With r²SCAN with HSE06 band edges, we obtain for a nitrogen-for-selenium substitution in BiRhSe [P2₁3] a (0/+1) donor level above the valence band of 0.38 eV, a (0/+1) donor level below the conduction band of 0.33 eV, a (−1/0) acceptor level above the valence band of 0.53 eV and a (−1/0) acceptor level below the conduction band of 0.18 eV. Calculations on Rb2PdCl2F4 [I4/mmm] with r2SCAN yield a minimum palladium–fluorine bond distance d_min of 1.93 Å, a minimum palladium–chlorine bond distance d_min of 2.31 Å and a minimum rubidium–fluorine bond distance d_min of 3.15 Å. With r²SCAN+rVV10, we obtain for a (101̄7) slab of GeAs₂Se₄ [R3̄m] (outermost layer Se, subsurface GeAs₂Se₂, from the bulk band edges) a surface ionisation energy of 4.85 eV. Calculations on Na₉ScMo₆O₂₄ [R3̄] with r²SCAN shifted to the HSE06 gap yield an E_onset (direct absorption, α = 1/μm) of 5.74 eV, a computed blueshift of the absorption onset from the bandgap of 0.02 eV, an E_onset (direct absorption, α = 10/μm) of 5.83 eV, a direct absorption coefficient at 589 nm of 0.00 per μm and a photovoltaic efficiency limit of a 0.5 μm film from direct optical transitions of 0.0 %. Calculations on AgSb₅O₁₃ [Cmcm] with r2SCAN (remark: without LO-TO splitting) yield a top zone-centre optical mode of 926 1/cm. Calculations on Bi₆AmO₁₂ [R3̄] with r2SCAN yield a magnetic moment at the Am site of 3.50 μB. When SiC (8-layer polytype, P63mc) is measured, the size of the birefringence is 0.0377 (doped, at 584 nm, interference fringes in a prism). When SiC (phase not stated) at ambient pressure is measured, the electronic permittivity is 6.7 (table mostly at 300 K) and the refractive index is 2.68. With r2SCAN, we obtain for 8H-SiC [P6₃mc] (at 2 GPa) a lowest zone-center optical phonon frequency (negative if imaginary) of 115.1 1/cm, a mean clamped-ion dielectric constant of 6.571, a zero-frequency electronic refractive index (directional average) of 2.563 and a signed birefringence (nε − nω) of 0.031. With r²SCAN+rVV10 with HSE06 band edges, we obtain for the magnesium tungstate (110)/Sr₃SiO(100) heterointerface a ΔEv (MgWO₄ relative to Sr₃SiO) of -4.52 eV and a ΔEc (MgWO₄ relative to Sr₃SiO) of -0.39 eV. With r²SCAN+rVV10 with HSE06 band edges, we obtain for titanium silicon carbide (0001) on top of bismuth selenide (0001) (remark: this method failed a lab check: a barrier's change between two metals on one substrate) a φBp of 0.84 eV. Calculations on CdS0.8125Te0.1875/Cd0.625Mg0.375S0.3125Se0.6875 on CdS0.8125Te0.1875(001) with HSE06 + SOC yield a ΔEc (Cd₀.₆₂₅Mg₀.₃₇₅S₀.₃₁₂₅Se₀.₆₈₇₅ relative to CdS₀.₈₁₂₅Te₀.₁₈₇₅) of 0.297 eV, a ΔEv (CdS₀.₈₁₂₅Te₀.₁₈₇₅ relative to Cd₀.₆₂₅Mg₀.₃₇₅S₀.₃₁₂₅Se₀.₆₈₇₅) of 0.406 eV, a computed bandgap of CdS₀.₈₁₂₅Te₀.₁₈₇₅ of 1.533 eV and a computed bandgap of Cd₀.₆₂₅Mg₀.₃₇₅S₀.₃₁₂₅Se₀.₆₈₇₅ of 2.236 eV. With r2SCAN, we obtain for Ba₃NpTi₂O₉ [P3̄m1] a volume of 14.1 Å3/atom. With G0W0 with the Bethe-Salpeter equation (from r²SCAN), we obtain for scheelite-type HfGeO₄ a G0W0-BSE energy of the first direct exciton of 6.45 eV and a computed binding energy of the exciton associated with the optical gap of 0.59 eV. With r2SCAN, we obtain for Cu3Rh4Ge2 [P-3m1] a lowest zone-center optical phonon frequency (negative if imaginary) of 95.38 1/cm. Calculations on CaNiAl₃ [I4mm] with r2SCAN yield a λ_dip (reflectance) of 540 nm and a reflectance at the dip of 49 %. Calculations on CaSnO3 [Pnma] with r2SCAN yield a r2SCAN phonon thermal conductivity κph in the direction of best heat conduction at 300 K of 7.06 W m-1 K-1. Calculations on NbRu₂Zn [P4/mmm] with r2SCAN yield a formation energy from the elements of -0.32 eV atom⁻¹. Calculations on TaAlCo₄ [F4̄3m] (cell parameters taken from TaNiCo₄) with PET-OMat-S (machine-learned potential) (remark: without LO-TO splitting) yield a top zone-centre optical mode of 404 1/cm. Calculations on InRhTe₂ [R3̄m] (cell parameters taken from AuRhTe₂) with r2SCAN yield a DOS within ~0.2 eV of EF of 0.410 states/eV per atom, a mean carrier speed at the Fermi energy of 5.789 10⁵ m/s, an unscreened plasma energy averaged over polarisation directions of 4.079 eV, an in-plane Drude plasma frequency of 4.518 eV, a Drude plasma energy ħω_p along the c axis of 3.014 eV and a ρ × λ (directional average) of 20.53 10⁻¹⁶ Ω m². With r2SCAN, we obtain for CaCd₃ [Pnma] a computed bandgap of 0.00 eV. Calculations on Zr2Se3 [R-3] with r2SCAN yield a logarithmic moment ω_log of the Eliashberg spectral function at the r2SCAN level of 11.8 meV, a λL (clean limit, r2SCAN) of 91 nm, a clean-limit coherence length (r2SCAN) of 309 nm, a superconducting gap variation over the Fermi surface (r2SCAN) of 38 % and a λ⟨ω²⟩ (r2SCAN) of 114 meV². With r²SCAN+U, we obtain for MnZrV₂O₆ [P1] a formation energy from the elements of -2.76 eV atom⁻¹. Calculations on Mn(CO₃)₂ [R3̄] with r²SCAN+U+rVV10 yield an electron affinity (EA) of a single layer of 5.97 eV, a net magnetisation M of the isolated layer of 3 μB per formula unit, an overall nucleus-to-nucleus thickness of the 2D sheet of 2.19 Å, a layer strain upon isolation from the bulk of 0.3 %, an interlayer d-spacing of the bulk of 5.02 Å and a distance of closest approach between atoms of different layers of 3.04 Å. With r2SCAN, we obtain for Hf₂Pd₂Zn₃ [C2/m] a volume of 16.5 Å3/atom. Calculations on LiInTe₂ [P3̄m1] with r2SCAN yield a lowest zone-center optical phonon frequency (negative if imaginary) of 81.95 1/cm.